Calculated properties

Within r2SCAN+rVV10 shifted to the HSE06 gap, hexagonal TcOF₄ is found to have a refractive index n (λ → ∞) of 1.72, an electronic dielectric constant of 2.96, a n at 589 nm of 1.75, a zero-frequency electronic birefringence Δn(0) of 0.059, a birefringence at a wavelength of 589 nm of 0.062 and a νd of 32.

Within r2SCAN+rVV10, orthorhombic CsNaVTe₃ [Cmcm, orthorhombic] is found to have an average spin moment ms per V site including the moments it induces of 1 μB.

Within r²SCAN, In2Ti3S6 [P-1] is found to have a first-neighbor distance r(Ti–S) of 2.42 Å and a first-neighbor distance r(In–S) of 2.80 Å.

Pb7PoBr12 [R-3] was studied in r2SCAN+rVV10, where its energy above hull (E_hull) equals 70 meV/atom, its E_coh equals 3.01 eV/atom, its D_calc equals 5.64 g/cc and its formation energy E_f calculated with spin–orbit coupling (SOC) equals -0.813 eV/atom.

Within r²SCAN, trigonal CsScMo₂O₈ [P-3m1, trigonal] is found to have an energy above hull (E_hull) of 0.0 meV/atom, an E_coh of 5.82 eV/atom and a D_calc of 3.47 g/cc.

La4CoPd [C2/c] was studied in r²SCAN, where its magnitude of the Pd quadrupole coupling constant equals 86.7 MHz and its highest pure quadrupole resonance frequency of palladium equals 25.0 MHz.

monoclinic K₂Tl₂PtO₆ [C2/m, monoclinic] was studied in r²SCAN, where its number of electrons in occupied 5d states per Pt atom equals 7.6, its DOS-weighted average of E − E_VBM over occupied Pt 5d states equals -3.49 eV, its number of electrons in occupied 2p states per O atom equals 4.9 and its DOS-weighted average of E − E_VBM over occupied O 2p states equals -2.73 eV.

Within r2SCAN+SOC, monoclinic BaTiS₃ [P2₁/m, monoclinic] is found to have a magnitude of the valence-band spin splitting of 0.00 meV, a valence-band spin-splitting strength αv of 0.00 eV Å, a conduction-electron spin splitting of 0.00 meV and a CB spin-splitting coefficient α of 0.00 eV Å.

a (110)-oriented cubic FeIr₃ surface [I-43m, cubic] was studied in r²SCAN, where its surface energy equals 2.7 J/m2.

tetragonal ordered Ta₀.₅Nb₀.₅Ir [P4/mmm, tetragonal] was studied in r²SCAN, where its first-neighbor distance r(Nb–Ir) equals 2.80 Å and its first-neighbor distance r(Ta–Ir) equals 2.80 Å.

rhombohedral CaZrSb₂ [R-3m, rhombohedral] was studied in r²SCAN, where its D_calc equals 5.50 g/cc, its energy above the convex hull of competing phases equals -38 meV/atom, its E_coh equals 4.21 eV/atom and its electronic density of states at the Fermi level N(EF) equals 0.20 per eV per atom.

tetragonal LiLuOS [P4/nmm, tetragonal] was studied in PET-MAD-S 1.6+D3(BJ) (machine-learned potential), where its elastic stiffness c44 equals 18.43 GPa, its VRH Poisson's ratio equals 0.277, its longitudinal sound velocity vl (polycrystalline) equals 4.476 km s⁻¹, its isotropic aggregate VS equals 2.487 km s⁻¹ and its ΘD (elastic) equals 336.8 K.

tetragonal La₄SbTe₇ [P-4m2, tetragonal] was studied in r2SCAN+rVV10, where its imaginary part of the dielectric constant due to interband transitions at 0.5 eV equals 11, its imaginary part of the dielectric constant due to interband transitions at 0.75 eV equals 3.5, its imaginary part of the dielectric constant due to interband transitions at 1 eV equals 2.4, its imaginary part of the dielectric constant due to interband transitions at 1.25 eV equals 1.6, its imaginary part of the dielectric constant due to interband transitions at 1.5 eV equals 1.7 and its imaginary part of the dielectric constant due to interband transitions at 2 eV equals 3.7.

Within r²SCAN, orthorhombic CaAg₂Sn [Pmmn, orthorhombic] is found to have a C_abs/V of a small sphere in water (400–700 nm) of 16 μm²/μm³ and a C_abs/V of a small sphere in water (700–1350 nm) of 3.2 μm²/μm³.

monoclinic Co₂Ni₃PtCu₈ [C2, monoclinic] was studied in EAM (force field), where its volume equals 11 A^3/atom.

monoclinic Pt₃CuSnGe₃ [Pm, monoclinic] was studied in r2SCAN+rVV10, where its G equals 38.1 GPa and its E equals 104 GPa.

monoclinic C₁₀H₁₃N₃O₃ [P2₁, monoclinic] was studied in r2SCAN+rVV10, where its Bader volume averaged over C sites equals 9.0 Å3, its Bader volume averaged over H sites equals 5.8 Å3, its Bader volume averaged over O sites equals 16.7 Å3 and its Bader volume averaged over N sites equals 10.5 Å3.

Within r2SCAN+rVV10, monoclinic CsRbHgBr₄ [P2₁/m, monoclinic] is found to have an electron density-of-states effective mass of 0.52 mₑ, a 300 K effective density of conduction-band states NC of 9.4e+18 per cm³, an energy separation to the next conduction band of 0.57 eV, a hole effective mass mp* of 1.1 mₑ, a m*_DOS,h of 2.5 mₑ and a Nv at room temperature of 9.8e+19 per cm³.

Within r²SCAN, NbAu2 [I4/mmm] (remark: with spin-orbit coupling) is found to have an energy above the convex hull of competing phases of 39 meV/atom.

Within HSE06, Tl2AuBr5 [C2/m] is found to have a computed bandgap energy of 1.4 eV.

amorphous Zr₁₈.₃Hf₆.₃Si₅.₃Ti₃.₃O₆₆.₇ was studied in r2SCAN with HSE06's shift (remark: a learned potential made the glass), where its computed Tauc gap equals 4.647 eV and its refractive index n at λ = 633 nm equals 2.086.

Within LDA, orthorhombic CsPbI₂Br [Pnma, orthorhombic] is found to have an E_f of -1.1 eV/atom.

Within r²SCAN, orthorhombic ZrSnSb [Fddd, orthorhombic] is found to have an unscreened Drude plasma energy of 3.12 eV, a minimum Drude plasma frequency over polarization directions of 2.55 eV, a lowest volume plasmon energy Ep of 15.78 eV, a percentage of solar radiation absorbed by an opaque slab of 45 %, a visible light transmittance of a 10 nm film of 19 % and a width of the hyperbolic frequency range of 0.00 eV.

RbCu2(SO4)2(OH)·H2O [Cm] was studied in r2SCAN+U, where its Néel temperature equals 4.2 K, its magnetic ordering temperature in the mean-field approximation equals 7.0 K, its Weiss temperature equals -3.4 K, its energy span of the magnon dispersion equals 4.3 meV, its speed of the fastest magnons equals 1.3 km s⁻¹ and its slowest spin-wave velocity vsw equals 0.59 km s⁻¹.

tetragonal HfTe [I4₁md, tetragonal] was studied in r²SCAN, where its plasma frequency equals 0.75 eV, its Fermi-surface rms average of vF equals 3.47 ×10⁵ m/s, its interconnect figure of merit ρλ equals 338 ×10⁻¹⁶ Ω m², its smallest intraband plasma frequency equals 0.48 eV, its maximum plasma frequency equals 0.85 eV and its ρλ along the most favorable axis equals 272 ×10⁻¹⁶ Ω m².

monoclinic Sr₂BiAlO₆ [P2₁/c, monoclinic] was studied in r²SCAN, where its stiffness matrix element C46 equals 4.8 GPa.

Within r²SCAN, trigonal CmCu₂P₂ [P-3m1, trigonal] is found to have a plasma frequency of 4.59 eV, a Fermi-surface rms average of vF of 5.40 ×10⁵ m/s, an interconnect figure of merit ρλ of 13.7 ×10⁻¹⁶ Ω m², a smallest intraband plasma frequency of 4.57 eV, a maximum plasma frequency of 4.60 eV and a ρλ along the most favorable axis of 13.6 ×10⁻¹⁶ Ω m².

As measured, HfSi2 (Cmcm) has a volume of 16.23 Å³/atom (diffraction). C49 HfSi₂ [Cmcm, orthorhombic] was studied in GGA-PBEsol, where its volume equals 16 A^3/atom.

Within r2SCAN+U, NiP2O7 [P-1] is found to have a stiffness matrix element C11 of 107 GPa, a stiffness matrix element C12 of 27.0 GPa, a stiffness matrix element C13 of 22.6 GPa, a stiffness matrix element C22 of 132 GPa, a stiffness matrix element C23 of 26.3 GPa and a stiffness matrix element C33 of 70.8 GPa.

Within r2SCAN+SOC, VPd2Pt4 [C2/m] is found to have a magnetocrystalline anisotropy energy per unit volume of 1.30 MJ/m³, a magnetic anisotropy energy (MAE) of 0.84 meV per magnetic atom and a spin-only saturation magnetization μ₀M_s of 0.11 T.

orthorhombic Sr₂Ru₄GaGeAs₂ [Amm2, orthorhombic] was studied in r²SCAN, where its average DOS within approximately ±0.4 eV of the Fermi level equals 0.470 states/eV per atom, its highest Γ-point phonon frequency of the simulation cell equals 279.1 cm^-1 and its ΔE_mix vs. I4mm SrRu₂GeAs and I4mm SrRu₂GaAs equals -1.638 meV/atom.

orthorhombic KLaMnTe₃ [Cmcm, orthorhombic] was studied in r2SCAN+rVV10, where its energy above hull (E_hull) equals 19 meV/atom, its E_coh equals 4.02 eV/atom, its D_calc equals 4.81 g/cc and its formation energy E_f calculated with spin–orbit coupling (SOC) equals -1.330 eV/atom.